AgBi2SbS6 (R3) | r2SCAN+rVV10 | cell volume per atom: 24.2 Å3/atom
YFe2Zn (R3m) | PET-OMat-S (machine-learned potential) | cell volume per atom: 17.3 Å3/atom
cubic SrCa3Pt (Pm-3m) | r2SCAN | cell volume per atom: 37.4 Å3/atom
Sr6ScCr(BO3)6 (R-3) | r2SCAN+U | cell volume per atom: 11.9 Å3/atom
Ag5Zn2In2 (P-1) | r2SCAN | cell volume per atom: 17.9 Å3/atom
orthorhombic VCr2C2 (Cmcm) | PBEsol | cell volume per atom: 8.9 Å3/atom; vs lab value: volume = 9.27 Å³/atom (diffraction)
trigonal PtAu (P-3m1) | BEEF-vdW | cell volume per atom: 17.2 Å3/atom
orthorhombic Ga3Br5 (Cmcm) | r2SCAN+rVV10 | cell volume per atom: 30.6 Å3/atom
hexagonal MgB2 | AM05 | cell volume per atom: 9.5 Å3/atom; vs lab value: volume = 9.68 Å³/atom (diffraction)
monoclinic LuHOSe (P2_1/m) | HSE06 | cell volume per atom: 16.1 Å3/atom
orthorhombic ZrTa2C (Cmmm) | HSE06 | cell volume per atom: 16.2 Å3/atom
monoclinic PrVOSe2 (C2/m), under biaxial strain of -1% in the (001) plane | PBEsol | cell volume per atom: 17.5 Å3/atom
rhombohedral ordered Ga0.5Al0.5N (R3m), under biaxial strain of -1% in the (0001) plane | PET-OMat-S (machine-learned potential) | cell volume per atom: 11.0 Å3/atom
monoclinic MnFeCo3PtNi2 (P2/m), under biaxial strain of +3.6% in the (001) plane | PBEsol | cell volume per atom: 11.9 Å3/atom
tetragonal ordered Al0.5Ga0.5P (P-4m2), (2,2) superlattice | LDA | cell volume per atom: 20.1 Å3/atom
VZn3 (P63/mmc) | AM05 | cell volume per atom: 13.3 Å3/atom; vs lab value: VZn3 (Pm-3m): volume = 14.24 Å³/atom (diffraction)